Calculated properties

At the r2SCAN level, RbZnBP2O8 in P-1 (remark: without LO-TO splitting) shows a highest zone-center phonon frequency of 1191 cm-1.
According to HSE06, lanthanum phosphide (LaP2) in Fm-3m (remark: without LO-TO splitting) has a highest zone-center phonon frequency of 189 cm-1.
At the r2SCAN+D3(BJ) level, Bi2OSe2 in C2/m (remark: without LO-TO splitting) shows a highest zone-center phonon frequency of 557 cm-1.
At the r2SCAN+rVV10 level, thallium aluminum bromide (TlAlBr4) in P2/c (remark: without LO-TO splitting) shows a highest zone-center phonon frequency of 416 cm-1.
At the r2SCAN level, lanthanum zirconium fluoride (LaZr3F15) in R3m (remark: without LO-TO splitting) shows a highest zone-center phonon frequency of 649 cm-1.
According to r2SCAN+rVV10, hafnium selenide (HfSe3) in P21/m (remark: without LO-TO splitting) has a highest zone-center phonon frequency of 292 cm-1. When it is measured, the highest zone-centre phonon is 296 cm⁻¹ (type B, Ag diatomic stretching mode, Raman scattering).
At the GFN1-xTB (tight binding) level, B4NP2As in R3m (remark: without LO-TO splitting) shows a highest zone-center phonon frequency of 924 cm-1.
At the r2SCAN level, zirconium tantalum molybdenum germanide (ZrTaMo2Ge2) in P4mm (remark: without LO-TO splitting) shows a highest zone-center phonon frequency of 269 cm-1.
At the r2SCANh level, KHI2 in Pmn21 (remark: without LO-TO splitting) shows a highest zone-center phonon frequency of 1436 cm-1.
According to PET-MAD-S 1.6 (machine-learned potential), intermetallic Mo5Pt in Cmmm (remark: without LO-TO splitting) has a highest zone-center phonon frequency of 215 cm-1.
At the LDA level, wurtzite InSb (+1.5% [0001] uniaxial strain) (remark: without LO-TO splitting) shows a highest zone-center phonon frequency of 180 cm-1. Experimentally, unstrained InSb (zinc blende, F-43m) has a highest zone-centre phonon of 180 cm⁻¹ (Raman spectroscopy).
At the PBEsol level, intermetallic TaNbCuAl3 in R3m (-2% [1-100] uniaxial strain) (remark: without LO-TO splitting) shows a highest zone-center phonon frequency of 564 cm-1.
According to r2SCAN, sodium aluminum sulfide (NaAlS2) in C2/c (remark: without LO-TO splitting) has a highest zone-center phonon frequency of 511 cm-1.
According to r2SCAN, β-MgMoO4 in C2/m (remark: without LO-TO splitting) has a highest zone-center phonon frequency of 990 cm-1.
According to PBEsol, AlTa3C2 MAX phase (+1% [1-100] uniaxial strain) (remark: without LO-TO splitting) has a highest zone-center phonon frequency of 703 cm-1.
According to MACE-MPA-0 (machine-learned potential), molybdenum iron silicide (MoFe3Si2) in P4/mmm (+0.8% [001] uniaxial strain) (remark: without LO-TO splitting) has a highest zone-center phonon frequency of 312 cm-1.
According to PBEsol, LaAlWO6 in P312 (remark: without LO-TO splitting) has a highest zone-center phonon frequency of 804 cm-1.
At the r2SCAN level, alpha-Ta2C (remark: without LO-TO splitting) shows a highest zone-center phonon frequency of 653 cm-1.
At the r2SCAN level, silver indium tin antimonide (Ag2InSnSb2) in R3m (remark: without LO-TO splitting) shows a highest zone-center phonon frequency of 133 cm-1.
At the PBEsol level, intermetallic TaW5Rh2 in P-4m2 (remark: without LO-TO splitting) shows a highest zone-center phonon frequency of 274 cm-1.
According to PBEsol, intermetallic HfAuCu in P4/nmm (remark: without LO-TO splitting) has a highest zone-center phonon frequency of 195 cm-1.
According to r2SCAN+rVV10, ordered Cd0.5Zn0.5Te in P3m1 (remark: without LO-TO splitting) has a highest zone-center phonon frequency of 176 cm-1.
At the r2SCAN level, intermetallic Hf3Mg2 in R-3m (remark: without LO-TO splitting) shows a highest zone-center phonon frequency of 307 cm-1.
At the PET-OMat-S (machine-learned potential) level, In2Cu2Rh4BC in I4/mmm (remark: without LO-TO splitting) shows a highest zone-center phonon frequency of 683 cm-1.
At the PET-OMat-S (machine-learned potential) level, half-Heusler PtTiGe ((001) in-plane biaxial strain of +0.8%) (remark: without LO-TO splitting) shows a highest zone-center phonon frequency of 235 cm-1.
At the PET-OMAD-S (machine-learned potential) level, ordered In0.25Ga0.5Al0.25As in Pmm2 ((001) in-plane biaxial strain of -1.6%) (remark: without LO-TO splitting) shows a highest zone-center phonon frequency of 369 cm-1.
According to r2SCAN+rVV10, RhCs2OCl5 in Cmcm (remark: without LO-TO splitting) has a highest zone-center phonon frequency of 780 cm-1.
At the r2SCAN+rVV10 level, HgGeS in P3m1 (remark: without LO-TO splitting) shows a highest zone-center phonon frequency of 378 cm-1.
At the r2SCAN level, Ca2BiSb2 in Immm (-2.4% biaxial strain in the (100) plane) (remark: without LO-TO splitting) shows a highest zone-center phonon frequency of 196 cm-1.
At the PBEsol level, intermetallic CoCu5 in P4/mmm (+1.5% [001] uniaxial strain) (remark: without LO-TO splitting) shows a highest zone-center phonon frequency of 264 cm-1.
At the r2SCAN level, ordered ZnSiP0.5Sb1.5 in C2 (remark: without LO-TO splitting) shows a highest zone-center phonon frequency of 428 cm-1.
According to HSEsol, calcium lanthanum antimonide (Ca3LaSb3) in P213 (remark: without LO-TO splitting) has a highest zone-center phonon frequency of 195 cm-1.